DFT results

VBr2·2H2O in C2/m
functional: r²SCAN+U+rVV10
remark: has imaginary modes; without LO-TO splitting
highest optical phonon frequency at Γ: 3617 cm-1

CaBiO3 in R3
functional: DFT-r2SCAN
avg. Bader charge (Ca): 1.60 e
avg. Bader charge (Bi): 2.24 e
avg. Bader charge (O): -1.28 e

Ni3B (trinickel boride) in Pnma
functional: DFT-r2SCAN
remark: without LO-TO splitting
highest optical phonon frequency at Γ: 654 cm-1

C14H16Cl2N4O4 in C2/c
functional: DFT-HSE06
calculated minimum vertical gap between the valence and conduction bands: 4.06 eV
calculated fundamental gap including spin–orbit effects: 4.00 eV

Ge5S5SeSn in P3m1, (10-10) in-plane biaxial strain of -4.5%, no out-of-plane cell relaxation
functional: DFT-PBEsol
E_strain: 38.97 meV per atom
avg. in-plane stress (+ = tension): -7.704 GPa

Al3CuRh in P3m1
functional: DFT-r2SCAN
compression modulus: 135 GPa

C8H8CuN2O6 in P21/c
functional: r²SCAN+rVV10
magnetic moment at the Cu site: 0.71 Bohr magnetons

F6LiPbRb in P-31c
functional: DFT-r2SCAN
electron band mass: 1.30 m_0

Ir4Cu2B3 in Amm2
functional: DFT-r2SCAN
real part of the relative permittivity at 633 nm: 5.5
absorptive part ε2 of the complex permittivity for 633 nm light: 17

NdP3O9 (neodymium metaphosphate) in C2221
functional: DFT-r2SCAN
remark: 4f levels left out
band gap pressure coefficient: 44.4 meV/GPa
calculated derivative of the band gap with respect to ln V: -3.30 eV
calculated change in the smallest direct energy gap per unit volumetric strain: -3.28 eV
B: 74.3 GPa

Sc2O3 (scandium oxide) in P-3m1
functional: CHGNet 0.3.0 (machine-learned potential)
average volume per atom: 11.3 Å³/atom
measured: Sc2O3 (Ia-3): volume 11.96 Å³/atom (diffraction)

AlF6InV in P312
functional: r²SCAN+U and HSE06
remark: signs depend on the cell's orientation
piezoelectric charge constant (d14): 0.7 pC/N
piezoelectric charge constant (d22): -3.6 pC/N